Formula & Space group & System & Theory & Remark & Result & measured \\
\hline
ordered Mg0.5Hg0.5SnS2 & No. 121 & - & r²SCAN & - & calculated E_gap 0.0 eV & - \\
layered α-LiAlO2 & - & - & GGA-PBEsol & without LO-TO splitting & ω_max(Γ) 715 1/cm & - \\
PbCN2 & No. 166 & with the lattice vectors of CaCN2 & GGA-PBEsol & - & average nearest-neighbor distance ⟨dNN⟩ 1.531 Å; mean Pb-site bond distance (CN = 6) 2.451 Å & - \\
Fe2RhGe & F-43m & - & GGA-PBE & - & current spin polarisation (positive for majority spin) 90 %; difference in squared plasma frequency (majority spin minus minority spin) 17.1 eV² & - \\
cristobalite-type BPO4 & I-4 & - & GGA-PBEsol & - & bulk modulus B0 56 GPa & bulk modulus 56 GPa (powder, high-pressure X-ray diffraction) \\
Cs4Ag2Te3 & No. 82 & - & r²SCAN & - & ΔHf -0.9 eV atom⁻¹ & - \\
B2AsSb & No. 160 & uniaxial [0001] strain of -0.75% & GGA-PBEsol & - & C13 42.78 GPa; C33 295.0 GPa; C44 93.94 GPa; strain energy per atom 0.778 meV/atom; uniaxial tensile stress (negative in compression) -2.115 GPa; ν (Hill average) 0.172 & - \\
ordered CdS0.5Se0.5 & No. 115 & -2.4% (001) biaxial strain & GGA-PBEsol & - & lattice constant a 4.113 Å; c-axis length 6.165 Å; mass density 5.346 g/cm3; average nearest-neighbor distance ⟨dNN⟩ 2.549 Å; shortest center-to-vertex distance in the Cd coordination polyhedron 2.528 Å; largest Cd–ligand distance in the first coordination shell 2.614 Å & - \\
MnCo & No. 221 & - & GGA-PBE & - & average volume per atom 12 Å³ per atom & - \\
MgTi2O4 & No. 88 & - & r²SCAN+U+rVV10 & - & maximum local moment m_max 0.66 Bohr magnetons; spontaneous magnetization 0.00 T; energy change from FM to the most stable non-FM ordering -11 meV per magnetic atom & - \\
ClOF & No. 9 & - & HSE & - & calculated direct band gap 3.37 eV & - \\
KY2CuSe4 & Cmcm & - & r²SCAN+rVV10 & - & mass density 4.91 g/cm3; decomposition energy ΔEd (compound minus competing phases) -16 meV/atom; atomisation energy per atom 4.84 eV atom⁻¹ & - \\